Simulation summary

LDA gives Cs2NaYBr6 (Fm-3m) (on the lattice of Cs2NaYCl6) a calculated band gap of 4.1 eV.
HSE06 predicts that K₃SbSeS₃ (No. 161) has a calculated band gap of 3.1 eV.
HSE06 gives Cs2AuO (Pnnm) a calculated band gap of 2.6 eV.
HSE06@PBE predicts that beta-BiI (under uniaxial strain of +1% in the [100] direction) has a calculated band gap of 1.0 eV. Experiment gives BiI (C2/m) a band gap of 0.14 eV (ARPES on cleaved).
AM05 predicts that HfZr₂C₃ (hafnium zirconium carbide) (No. 164) has a calculated band gap of 0.0 eV.
r2SCAN gives Sn₂GeS₄ (No. 9) a calculated band gap of 1.3 eV.
r2SCAN predicts that Sc3Al2C2O2N (R-3m) has a calculated band gap of 0.4 eV.
HSE06 gives K₂PdSb₂ (potassium palladium antimonide) (No. 63) a calculated band gap of 1.2 eV.
HSE06 predicts that Li4NH (I41/a) has a calculated band gap of 3.0 eV.
HSE06 predicts that GeH₂·NH₃·H₂O (No. 4) has a calculated band gap of 3.8 eV.
PBEsol gives La2O2Se (P-3m1) (+0.75% uniaxial strain along [0001]) a calculated band gap of 2.3 eV.
HSE06 gives ZrBr₂Cl₂ (No. 65) a calculated band gap of 2.7 eV.